Computed values

At the r2SCAN+rVV10, with polar phonons by Feynman's polaron level, orthorhombic Sr2MgP2 in Cmc21, #36 shows a phonon-renormalised electron mass (Fröhlich polaron) of 0.460 m0.

At the DFT-PBEsol level, cubic cesium tellurium iodide in Fm-3m, #225 shows a calculated energy band gap of 1.1 eV. In experiments on Cs2TeI6 (Fm-3m), the optical gap is 1.52 eV (optical).

According to DFT-r2SCAN, tetragonal Li3CuCl4 in I-42m, #121 has a ρ_calc of 2.34 g/cc, an E_hull (compound itself excluded from the hull) of 18 meV per atom and an atomization energy per atom of 3.41 eV per atom.

According to DFT-PBEsol, cubic MnNiGe in F-43m, #216 has a ρ_calc of 7.50 g/cc and a total density of states (TDOS) at EF of 0.33 per eV per atom.